Calculated properties

| compound | symmetry | system | theory | remark | result | expt. |
|---|---|---|---|---|---|---|
| CaYIr | F-43m | - | r2SCAN | - | energy above the convex hull 83 meV per atom; cohesion energy 4.98 eV per atom; DOS(E$_{F}$) 0.09 per eV per atom; Sommerfeld constant without mass enhancement 0.66 mJ/(mol K²); theoretical density 6.83 g cm⁻³; heat of formation with spin-orbit effects included -0.511 eV per atom | - |
| BaTi4O9 | Pmmn | - | r2SCAN | - | constant-volume heat capacity at 50 K 41 J/(mol K); constant-volume heat capacity at 100 K 106 J/(mol K); constant-volume heat capacity at 200 K 209 J/(mol K); constant-volume heat capacity at 298 K 263 J/(mol K); constant-volume heat capacity at 600 K 322 J/(mol K); constant-volume heat capacity at 1000 K 339 J/(mol K) | - |
| Ca$_{2}$AgSb | P4/mmm | - | r2SCAN+rVV10 | - | energy above the convex hull 137 meV per atom; cohesion energy 3.33 eV per atom; DOS(E$_{F}$) 0.26 per eV per atom; Sommerfeld constant without mass enhancement 2.48 mJ/(mol K²); theoretical density 4.93 g cm⁻³; heat of formation with spin-orbit effects included -0.732 eV per atom | - |
| MgAl$_{2}$Se$_{2}$S$_{2}$ | R-3m | - | r2SCAN+rVV10 | - | constant-volume heat capacity at 50 K 33.6 J/(mol K); constant-volume heat capacity at 100 K 83.3 J/(mol K); constant-volume heat capacity at 200 K 134.4 J/(mol K); constant-volume heat capacity at 298 K 153.3 J/(mol K); constant-volume heat capacity at 600 K 168.7 J/(mol K); constant-volume heat capacity at 1000 K 172.2 J/(mol K) | - |
| Cu$_{3}$AlTe$_{4}$ | I-42m | - | r2SCAN+rVV10 | - | energy above the convex hull 12 meV per atom; cohesion energy 3.49 eV per atom; DOS(E$_{F}$) 0.63 per eV per atom; Sommerfeld constant without mass enhancement 11.84 mJ/(mol K²); theoretical density 5.86 g cm⁻³; heat of formation with spin-orbit effects included -0.218 eV per atom | - |
| MgRh$_{2}$PtB | P4/mmm | - | PBEsol+DMFT | - | electronic heat capacity coefficient 10.705 mJ/(mol K²) | - |
| 4H-silicon carbide (SiC) | - | at 5 GPa | PET-OMAD-S (machine-learned potential) | - | S_298.15 17.002 J/(mol K) | SiC (phase not stated) at ambient pressure: standard entropy 16.61 J/(mol K) (298.15 K) |
| ZrIn$_{2}$ | I4$_{1}$/amd | - | r2SCAN | - | vib. entropy (50 K) 14.4 J/(mol K); vib. entropy (100 K) 45.3 J/(mol K); vib. entropy (200 K) 90.0 J/(mol K); vib. entropy (298 K) 118.2 J/(mol K); vib. entropy (600 K) 169.8 J/(mol K); vib. entropy (1000 K) 207.6 J/(mol K) | - |
| Ca$_{3}$Rh$_{4}$Sb$_{4}$ | Immm | - | r2SCAN | - | energy above the convex hull 65 meV per atom; cohesion energy 4.28 eV per atom; DOS(E$_{F}$) 0.66 per eV per atom; Sommerfeld constant without mass enhancement 17.2 mJ/(mol K²); theoretical density 7.32 g cm⁻³; heat of formation with spin-orbit effects included -0.803 eV per atom | - |
| La$_{11}$Mg$_{9}$Pd$_{4}$ | Cmmm | - | r2SCAN | - | energy above the convex hull 1 meV per atom; cohesion energy 3.51 eV per atom; DOS(E$_{F}$) 0.83 per eV per atom; Sommerfeld constant without mass enhancement 46.8 mJ/(mol K²); theoretical density 5.21 g cm⁻³ | - |
| SrSi$_{2}$O$_{5}$ | Cmce | - | r2SCAN | - | vib. entropy (50 K) 4.8 J/(mol K); vib. entropy (100 K) 22.4 J/(mol K); vib. entropy (200 K) 66.4 J/(mol K); vib. entropy (298 K) 111.2 J/(mol K); vib. entropy (600 K) 219.2 J/(mol K); vib. entropy (1000 K) 312.0 J/(mol K) | - |
| NaFeP | P4/nmm | - | PBEsol+DMFT | - | electronic heat capacity coefficient 3.648 mJ/(mol K²) | - |
| Pd$_{3}$SnH | Pm-3m | element: Pd | r2SCAN, harmonic, at constant volume | - | C$_{V}$(298 K) from r2SCAN harmonic phonons 115.0 J/(mol K) | - |
| TaOI2 | C2/m | - | r2SCAN+rVV10 | - | vib. entropy (50 K) 21.2 J/(mol K); vib. entropy (100 K) 55.6 J/(mol K); vib. entropy (200 K) 108.0 J/(mol K); vib. entropy (298 K) 142.8 J/(mol K); vib. entropy (600 K) 208.8 J/(mol K); vib. entropy (1000 K) 258.8 J/(mol K) | - |
| a-Si$_{18.4}$Al$_{6.4}$B$_{6.4}$Mg$_{6.4}$O$_{62.4}$ | - | - | r2SCAN+rVV10 | a learned potential made the glass | S$_{vib}$ at T = 300 K 1.72 k_B per atom; zero-point vibrational energy 102 meV per atom | - |
| B2 SrCd | - | - | r2SCAN | - | energy above the convex hull 0.0 meV per atom; cohesion energy 1.77 eV per atom; DOS(E$_{F}$) 0.69 per eV per atom; Sommerfeld constant without mass enhancement 3.24 mJ/(mol K²); theoretical density 5.03 g cm⁻³ | - |
| Pd3As | I-4 | - | r2SCAN | - | energy above the convex hull 0.0 meV per atom; cohesion energy 4.16 eV per atom; DOS(E$_{F}$) 0.38 per eV per atom; Sommerfeld constant without mass enhancement 3.60 mJ/(mol K²); theoretical density 10.69 g cm⁻³ | density 10.91 g/cm³ (Fe3P type, X-ray density) |
| AuSn$_{2}$ with 4 of 8 Au atoms replaced by Pt and 3 of 16 Sn atoms by Zn | - | - | r2SCAN | it fails the test of stability | volume change on formation from the elements 2.09 %; formation enthalpy -0.2912 eV/atom; energy above the convex hull of competing phases 0.0597 eV/atom | - |
| Sr$_{3}$SnN | Pm-3m | - | r2SCAN+rVV10 | - | energy above the convex hull 10 meV per atom; cohesion energy 3.64 eV per atom; DOS(E$_{F}$) 0.76 per eV per atom; Sommerfeld constant without mass enhancement 8.90 mJ/(mol K²); theoretical density 4.64 g cm⁻³; heat of formation with spin-orbit effects included -0.821 eV per atom | - |
| TiNbNi | Ima2 | - | r2SCAN | - | energy above the convex hull 36 meV per atom; cohesion energy 5.49 eV per atom; DOS(E$_{F}$) 0.99 per eV per atom; Sommerfeld constant without mass enhancement 6.99 mJ/(mol K²); theoretical density 7.33 g cm⁻³ | - |
| ordered Sn$_{0.2}$Ge$_{0.8}$Te | Immm | - | r2SCAN+rVV10 | - | energy above the convex hull 51 meV per atom; cohesion energy 3.28 eV per atom; DOS(E$_{F}$) 0.007 per eV per atom; Sommerfeld constant without mass enhancement 0.032 mJ/(mol K²); theoretical density 6.37 g cm⁻³; heat of formation with spin-orbit effects included -0.053 eV per atom | - |
| Sc$_{3}$RuIr$_{2}$Al$_{3}$ | P-62m | - | PBEsol+DMFT | - | electronic heat capacity coefficient 21.240 mJ/(mol K²) | - |
| La$_{2}$GdO$_{3}$ | Immm | - | r2SCAN, harmonic, at constant volume | - | C$_{V}$(298 K) from r2SCAN harmonic phonons 135.0 J/(mol K) | - |
| Cr2B | I4/mcm | - | r2SCAN+DMFT at 600 K with a fixed double counting | - | DMFT magnetic-ion character of the band-edge states (lesser of the two edge values, 0 if there is no gap or a broad band defines it) 0.00 %; electronic heat capacity coefficient by DMFT 6.36 mJ/(mol K²) | Cr2B (Fddd): Sommerfeld coefficient 11.1 mJ/(mol K²) (from 2 to 10 K, from the heat capacity, on a polycrystal) |